Calculated properties

- tetragonal NiIr₇ (I4/mmm): hybrid DFT (HSE06) DOS near E_F (about ±0.2 eV) 0.757 states/eV per atom
- rhombohedral ScInGaCrO₆ (R3): B3PW91 magnetization M 0.3 μ_B/atom
- hexagonal Lu₂Co₁₂P₇ (P6̄): DFT (r2SCAN) average Lu Bader charge 1.69 e, average Co Bader charge 0.11 e, average P Bader charge -0.68 e
- monoclinic Ca₄Ni₃C₅ (C2/m): r2SCAN+SOC (remark: The undoped crystal's own electrons and holes change the coefficient by 10 μV/K or more up to 10²¹ per cm³ at 300 K, up to 10²¹ at 600 K and up to 10²¹ at 900 K, and the second set's often at heavier doping and lower temperature too. Those values, of which some even have their sign reversed, hang on the overlap, and on giving electrons and holes the same relaxation time. r2SCAN can close a real gap. HSE06 gives these bands no gap) intrinsic electrical conductivity in the most conductive direction divided by the relaxation time at 300 K 94 ×10¹⁸ per Ω m s, intrinsic electrical conductivity in the most conductive direction divided by the relaxation time at 600 K 93 ×10¹⁸ per Ω m s, intrinsic electrical conductivity in the most conductive direction divided by the relaxation time at 900 K 93 ×10¹⁸ per Ω m s, undoped σ/τ along the second-best conducting axis at 300 K 50 ×10¹⁸ per Ω m s, undoped σ/τ along the second-best conducting axis at 600 K 51 ×10¹⁸ per Ω m s, undoped σ/τ along the second-best conducting axis at 900 K 53 ×10¹⁸ per Ω m s
- orthorhombic Ba₄BiSbO₈ (Cmmm): DFT (r2SCAN) EFG tensor eigenvalue V_zz for Bi -40.3 ×10²¹ V/m², EFG asymmetry (Bi) 0.00, magnitude of C_Q(Bi) 411 MHz, highest nuclear quadrupole resonance frequency of bismuth 68.5 MHz, EFG tensor eigenvalue V_zz for Sb -0.73 ×10²¹ V/m², EFG asymmetry (Sb) 0.57
- orthorhombic strontium zinc oxide (Pnma): Boltzmann equation in r2SCAN relative coherence contribution to the lattice thermal conductivity at 300 K (BTE, r2SCAN) 6.28 %, ratio of κ_L in the most conductive direction to that in the least conductive at 300 K (Boltzmann transport, r²SCAN) 1.67, smallest principal value of the lattice thermal conductivity tensor at 300 K calculated with the r²SCAN functional 3.90 W/(m K), r2SCAN BTE mode-averaged phonon linewidth normalized by frequency at 300 K 2.70 %, κ_l,avg (300 K, phonon BTE, r2SCAN) 5.23 W/(m K)
- TiSi₂ (001) [Fddd]/trigonal SrMg₂Bi₂ (0001) stack: r2SCAN+rVV10 with HSE06 band edges (remark: this method failed a lab check: a barrier's change between two metals on one substrate) Φ_Bn 0.44 eV
- monoclinic CoPtIr₂Ge₂Si₆ (Pm), -3% biaxial strain in the (001) plane, other dimensions held: MS-PBEl DOS near E_F (about ±0.4 eV) 0.259 states/eV per atom
- monoclinic ordered Mg₀.₂₅Zn₀.₂₅Hg₀.₅Se₀.₂₅Te₀.₇₅ (Pm): SCAN0 theoretical band gap 1.6 eV
- Mg2NiO3 (Immm): r2SCAN+U square root of the a-axis mean-square displacement of Mg at 298 K 0.063 Å, rms displacement of Mg along the b axis at 298 K 0.064 Å, u_rms,∥c(Mg, 298 K) 0.063 Å, square root of the a-axis mean-square displacement of Ni at 298 K 0.058 Å, rms displacement of Ni along the b axis at 298 K 0.057 Å, u_rms,∥c(Ni, 298 K) 0.059 Å
- half-Heusler ZrPdSn: r2SCAN+rVV10 with independent particles and HSE06's gap, where absorption reaches 1 per μm (remark: by direct transitions alone, 0.79 eV above the indirect gap) photon energy at α = 1 × 10⁴ cm⁻¹ 1.46 eV
- cubic Hf₆Zn₆O (Fd3̄m): DFT (r2SCAN) imaginary part of the interband dielectric function at 3 eV 12, imaginary part of the interband dielectric function at 5 eV 7.3
- cubic Zn₄As₂P (Fd3̄m): DFT (r2SCAN) Zn 3d contribution to N(E_F) in states per eV per Zn atom 0.023, As 4s contribution to N(E_F) in states per eV per As atom 0.005, As 4p contribution to N(E_F) in states per eV per As atom 0.99, P 3p contribution to N(E_F) in states per eV per P atom 0.14
- tetragonal Zr₅Zn₄ (I4/mmm): DFT (r2SCAN) shear modulus G 50 GPa, Young's modulus (Y) 131 GPa
- trigonal Y₃Ga₅TiO₁₄ (P321): DFT (r2SCAN) 11 component of the elastic stiffness tensor in Voigt notation 202 GPa, 12 component of the elastic stiffness tensor in Voigt notation 132 GPa, 13 component of the elastic stiffness tensor in Voigt notation 108 GPa, 33 component of the elastic stiffness tensor in Voigt notation 318 GPa, 44 component of the elastic stiffness tensor in Voigt notation 33.4 GPa, 14 component of the elastic stiffness tensor in Voigt notation -10.1 GPa
- orthorhombic ScTeCl (Pmmn): r2SCAN+rVV10 monolayer ionization potential 5.24 eV, monolayer EA 4.54 eV, layer height h from lowest to highest nucleus 5.44 Å, repeat distance per layer in the bulk 7.63 Å, closest atomic contact between neighboring layers 3.85 Å
- SrRuIrSn2 (P4/nmm): DFT (r2SCAN) (ρλ)_max (worst transport axis) 38.3 ×10⁻¹⁶ Ω m²
- cubic Ba₂AlSbO₆ (Fm3̄m), at 600 K: DFT (r2SCAN) cubic-to-harmonic force ratio in percent at classical thermal displacements 20, four-phonon percentage of the total scattering rate of heat-carrying phonons 10, off-diagonal contribution to lattice thermal conductivity in percent 13
- orthorhombic AgPdInO₄ (Imma), at 600 K: DFT (r2SCAN) frequency at 50% cumulative lattice thermal conductivity for 100 nm grains 109 cm⁻¹, frequency at 90% cumulative lattice thermal conductivity for 100 nm grains 346 cm⁻¹
- triclinic Cu₂Au₂Se₇ (P1̄): r2SCAN+rVV10 average volume of copper atoms by Bader partitioning 16.9 Å3, average volume of gold atoms by Bader partitioning 24.7 Å3, average volume of selenium atoms by Bader partitioning 27.7 Å3
- Ni2PdGa (P4/mmm): DFT (r2SCAN) Ni 3d contribution to N(E_F) in states per eV per Ni atom 0.75, Pd 4d contribution to N(E_F) in states per eV per Pd atom 0.24, Ga 4s contribution to N(E_F) in states per eV per Ga atom 0.14, Ga 4p contribution to N(E_F) in states per eV per Ga atom 0.15
- LiBiZnF6 (P-31c): DFT (r2SCAN) average Li Bader charge 0.92 e, average Bi Bader charge 2.29 e, average Zn Bader charge 1.52 e, average F Bader charge -0.79 e
- Li2BaMnV2O8 (P-3): r2SCAN+U ΔE_f -2.6 eV/atom
- monoclinic Ba₅Cd₂Sb₄O₂ (C2/m), (010) slab, top layer Ba₅Cd₂Sb₄O₂, then Ba₅Cd₂Sb₄O₂, from the bulk band edges: r2SCAN+rVV10 surface IP 3.1 eV
- monoclinic Al₄GeO₈ (C2/m), Oᵢ: r2SCAN with HSE06 band edges ZPL energy for hole capture by the -2 charge state 3.08 eV, relaxation energy for hole capture in charge state -2 1.55 eV, classical NMP hole-capture barrier (initial charge state -2) 0.38 eV
- orthorhombic CsDyZnSe₃ (Cmcm): r2SCAN+rVV10 m_h* along a 0.26 mₑ, hole mass parallel to the c-axis 2.2 mₑ, hole effective mass along b 4.3 mₑ
- 4H-BaRuO3 (P63/mmc): rMS-RPBEl DOS near E_F (about ±0.4 eV) 0.585 states/eV per atom
- α-gallium dibromide, (001) slab, 10.0 Å film: DFT (PBEsol) surface IP 6.5 eV
- Nb2Co2InSb (I-42d): DFT (r2SCAN) dominant Raman mode frequency 207 cm⁻¹, strongest Raman peak area as % of total spectral area 37, scattering efficiency of the most intense Raman band 7500 ×10⁻⁹ per cm per sr, total Raman scattering efficiency 21000 ×10⁻⁹ per cm per sr, isotropic average of the electronic dielectric tensor 22.73
- tetragonal GdBi₂O₄Cl (P4/mmm), (114) slab, top layer BiO₂, then GdCl, from the bulk band edges: DFT (r2SCAN) E_vac − E_CBM 3.9 eV
- triclinic C₂₀H₁₄N₂ (P1̄): rVV10 (remark: doubtful: the cell isn't fully relaxed) mean atomic volume 9 Å3/atom [lab value: volume = 9.23 Å³/atom (293 K, diffraction)]
- trigonal ScCrTeO₆ (P3̄1c): r2SCAN+U magnitude of C_Q(Cr) 2.84 MHz, highest nuclear quadrupole resonance frequency of chromium 1.42 MHz, EFG tensor eigenvalue V_zz for Te 3.10 ×10²¹ V/m², EFG asymmetry (Te) 0.03, EFG tensor eigenvalue V_zz for O 9.95 ×10²¹ V/m², EFG asymmetry (O) 0.89